Computed values

With rev-vdW-DF2, we obtain for Sr2Cu3O5 [Immm, no. 71] a volume of 14.2 Å^3/atom.

With DFT (r2SCAN), we obtain for CuZnO2 [C2/m, no. 12] a site magnetic moment (max.) of 0.62 μ_B.

With DFT (r2SCAN), we obtain for Hf2Fe3Co3B4 [P6/mmm, no. 191] (without spin polarization) a volumetric mass density of 10.20 g/cc, a cohesive energy of 5.82 eV atom⁻¹ and a density of states at the Fermi level of 0.86 per eV per atom.

Calculations on TaZr2TiN4 [P4/mmm] with PET-OMat-S (machine-learned potential) yield a G_VRH of 128.6 GPa, a Hill-averaged Young's modulus of 332.4 GPa, a c11 of 536.9 GPa, a c12 of 135.2 GPa, a c13 of 130.2 GPa and a c33 of 535.1 GPa.

With PBEsol, fully quasi-harmonic, we obtain for CaTl3 [Pm-3m, no. 221] an average linear CTE at 300 K from full quasi-harmonic PBEsol calculations of 37.5 10⁻⁶/K.

With r²SCAN+rVV10, we obtain for Na3(BF4)F2 [I-4, no. 82] a volumetric mass density of 2.69 g/cc, an energy relative to competing phases of 69 meV per atom and a cohesive energy of 4.55 eV atom⁻¹.

With DFT-PBEsol, we obtain for La2Cu2I [P-6m2, no. 187] a ρ_el-ph (T = 300 K, lowest-resistivity direction) of 59.54 μΩ·cm, an electrical resistivity anisotropy ratio (max/min) of 4.88 and an electrical resistivity of a square nanowire 8 nm wide at 300 K of 73.3 μΩ·cm.

With DFT (r2SCAN), we obtain for BaZnIn3 [I4mm] an enthalpy of formation of -0.48 eV atom⁻¹.

Calculations on LiAlSi2N4 [Pc] with hybrid DFT (HSE06) yield a magnetization M of 0.00 μB/atom.

Calculations on rock-salt BaTe [Fm-3m] (-1% biaxial strain in the (110) plane) with DFT-PBEsol yield a harmonic average of the effective mass of holes over crystal directions of 0.359 mₑ, a G_VRH of 18.22 GPa, a Hill-averaged Young's modulus of 46.38 GPa, a strain-induced change in total energy of 1.722 meV per atom and a mean biaxial stress (tension positive) of -0.623 GPa.

With DFT (r2SCAN), we obtain for Mn4Ni5Sb4 [P-43m, no. 215] a volumetric mass density of 7.95 g/cc, an energy relative to competing phases of 47 meV per atom, a cohesive energy of 3.87 eV atom⁻¹ and a density of states at the Fermi level of 0.54 per eV per atom.

Calculations on GaAl3Sb4 [P3m1, no. 156] with DFT-PBE yield a conduction-band effective mass of 0.05 mₑ.

Calculations on Sc5Ge3 [P63/mcm, no. 193] with DFT (r2SCAN) yield a majority-minus-minority spin polarisation of the current of 0.0 %, a ħω_p (minimum over directions) of 1.66 eV, an ω_p (maximum over directions) of 1.74 eV, a bulk resistivity times mean free path, ρ_0λ of 36.0 10⁻¹⁶ Ω m², a (ρλ)_min (best transport axis) of 29.3 10⁻¹⁶ Ω m² and a ρλ along the worst axis of 40.6 10⁻¹⁶ Ω m².

With DFT (r2SCAN), we obtain for stannite Cu2MnSnSe4 an enthalpy of formation of -0.49 eV atom⁻¹.

Calculations on La3Lu5O12 [Pm] with DFT (r2SCAN) yield a volumetric mass density of 8.64 g/cc, an energy relative to competing phases of 38 meV per atom and a cohesive energy of 7.14 eV atom⁻¹.

With DFT-PBEsol, we obtain for Rh8IrAg3Zn12 [I4/mmm, no. 139] a volumetric mass density of 10.88 g/cc and a density of states at the Fermi level of 0.21 per eV per atom.

Calculations on Hg3Se2Cl2 [I213, no. 199] with HSE06+D3 yield a magnetization M of 0.00 μB/atom.

With r²SCAN+D4, we obtain for WTeS [P63mc, no. 186] a magnetization M of 0.00 μB/atom.

Calculations on CsSnClBr2 [Pmmm] with AM05 yield a harmonic average of the effective mass of holes over crystal directions of 0.391 mₑ.

With DFT-PBEsol, we obtain for hexagonal Na3P ((0001) in-plane biaxial strain of +2%, no out-of-plane cell relaxation) a lowest zone-center optical phonon frequency (negative if imaginary) of 88.31 cm⁻¹.

With DFT-PBEsol, we obtain for ScGaAlN3 [P3m1, no. 156] (same cell size and shape as ScInAlN3) a ⟨d_NN⟩ of 2.178 Å and a mean Ga-site bond distance (CN = 6) of 2.205 Å.

Calculations on Sr2CoO4 [C2/m] with r²SCAN+U yield a site magnetic moment (max.) of 2.97 μ_B, a magnetic polarization J of 0.00 T and an energetic preference for ferromagnetism over the lowest-lying alternative ordering of -30 meV per magnetic atom.

Calculations on LiCoF4 [Cmmm, no. 65] with r²SCAN+U yield a volume of 10.5 Å^3/atom. Measurements on LiCoF4 (P21/c) find a volume of 10.61 Å³/atom (diffraction).

With r²SCAN+rVV10, we obtain for beta-Nb2C a magnetization M of 0.00 μB/atom.